Calculated properties

We ran r²SCAN on PdIr2S4 (Pnma) and found that its gap slope with pressure is 0.6 meV/GPa, its theoretical gap slope with log volume is -0.09 eV, its theoretical least direct gap slope with log volume is -0.10 eV and its hydrostatic bulk modulus is 135 GPa.
When tetragonal UCoP2 (P4/nmm) (under uniaxial strain of +3% in the [001] direction, other dimensions fixed) is calculated with r²SCAN, the magnetic moment is 0.7 μB/atom.
When Ru6Pt4CuNiAl4 (I4/mmm) is calculated with GGA-PBEsol, the volume is 13 Å³/atom.
When monoclinic CsNaOsCl6 (C2) is calculated with r2SCAN+rVV10 shifted to the HSE06 gap, the theoretical onset above band gap is 0.04 eV, the onset of direct absorption at 10 per μm is 2.84 eV, the direct absorption at 589 nm is 0.014 per μm and the efficiency of an ideal solar cell 0.5 μm thick by direct absorption is 9.0 %.
When triclinic Sr2RhIrO8 (P-1) is calculated with HSE, the theoretical least direct gap is 1.16 eV.
As measured, BiCu3S3 (P212121) has a band gap of 1.2 eV (wittichenite). When wittichenite (BiCu3S3) (at the r²SCAN equilibrium geometry) is calculated with DD-RSH-CAM with spin-orbit coupling, the theoretical band gap is 1.7 eV.
Experimentally, Cd2SiO4 (Fddd) has a size of the birefringence of 0.014 (at 589 nm). When thenardite-type cadmium orthosilicate is calculated with HSE, the electronic permittivity is 3.47, the refractive index is 1.86, the birefringence is 0.066, the reflectance below the gap is 0.091 and the electronic polarisability is 9.44 Å³ per formula unit.
We ran r2SCAN+rVV10 with HSE06 band edges on Ba2ZnAs2(010) on InGaO3(10-12) and found that its valence offset (film less substrate) is 3.40 eV and its conduction offset (film less substrate) is 1.22 eV.
We ran r2SCAN with HSE06 band edges on W3Co on amorphous HfO2 (remark: a learned potential made the glass; doubtful) and found that its hole barrier is 3.954 eV.
We ran r2SCAN+rVV10 shifted to the HSE06 gap on CsAgPuS3 (Cmcm) and found that its theoretical onset above band gap is 0.30 eV, its onset of direct absorption at 10 per μm is 1.82 eV and its efficiency of an ideal solar cell 0.5 μm thick by direct absorption is 23.4 %.
We ran r2SCAN+rVV10 on Si-Al-O-N glass (cation ratio Si:Al = 73:27, N/(N+O) = 0.43) (remark: a learned potential made the glass) and found that its density is 2.874 g/cm³, its Young's modulus is 168.263 GPa, its mean coordination of the cations is 4.094, its mean bond length is 1.733 Å and its formation energy is -2.122 eV/atom.
Experimentally, RbCa2Ta3O10 (P4/mmm) has a volume of 13.99 Å³/atom (diffraction). We ran r²SCAN on Dion–Jacobson layered perovskite rubidium calcium tantalate and found that its volume is 14 Å³/atom.
We ran r2SCAN+rVV10 with HSE06 band edges on a Pd(111) contact to 1L MoTe2 (remark: this method failed a lab check: a barrier's change between two contacts, against spectra) and found that its electron barrier is 0.893 eV and its hole barrier is 0.482 eV.
Experimentally, BiSbTe3 (R-3m) has a thermal conductivity of 1 W/(m K) (lattice part, p-type). We ran r2SCAN+rVV10 on monoclinic BiSbTe3 (P2/m) (evaluated at temperature T = 300 K) and found that its lattice thermal conductivity is 1.4 W/(m K), its isotopically pure lattice thermal conductivity is 1.4 W/(m K), its lattice thermal conductivity in 100 nm grains is 0.99 W/(m K), its lattice thermal diffusivity is 1.2 mm²/s, its isochoric heat capacity is 1.20 MJ/(m³ K) and its heat capacity weighted anharmonic linewidth percent of frequency is 2.9.
We ran r2SCAN+rVV10 on rhombohedral Cs2KAu3Bi2 (R-3m) and found that its energy above hull is 58 meV/atom, its cohesive energy is 2.76 eV/atom, its density is 7.65 g/cm³ and its formation energy with spin-orbit coupling is -0.350 eV/atom.
When NdMoBO6 (P21/c) is calculated with r²SCAN, the bulk over shear modulus is 2.14, the longitudinal sound speed is 5.18 km/s, the transverse sound speed is 2.78 km/s, the mean sound speed is 3.10 km/s, the Debye temperature is 398 K and the minimum lattice thermal conductivity is 1.1 W/(m K).
When wurtz-stannite Li2CdSnS4 is calculated with r2SCAN, of the electrons alone, at long wavelengths, the birefringence is 0.095 and the refractive index is 2.140.
We ran r2SCAN+rVV10 on Pm-3m CuAu3(100) on C2/m Al2O3(100) and found that its shortest distance across is 2.61 Å and its interface dipole is 1.39 eV.
When Al4Rh2O9 (P-3c1) is calculated with r²SCAN, the shear modulus is 143 GPa and the Young's modulus is 361 GPa.
We ran r2SCAN+U on triclinic Ca2MgFe(CO3)4 (P-1) (evaluated at temperature T = 300 K) and found that its cubic forces at classical thermal displacements percent of harmonic is 13, its four phonon percent of heat carrying phonons scattering is 18 and its tunnelling percent of conductivity is 14.
We ran r2SCAN+rVV10 on a LaRh(010)/Ti(10-11) junction and found that its work of separation is 2.75 J/m², its shortest distance across is 2.45 Å and its contact potential is -1.32 eV.
When rhombohedral BiTi6S13Cl (R-3) is calculated with HSE06+D3, the density is 3.58 g/cm³ and the energy above competing phases is 119 meV/atom.
When wurtsalt ZnZrN2 (P3m1) is calculated with LDA, the volume is 12 Å³/atom.
We ran B1WC on tetragonal Ga5N2As3 (I-4m2) and found that its theoretical smallest direct gap is 0.816 eV.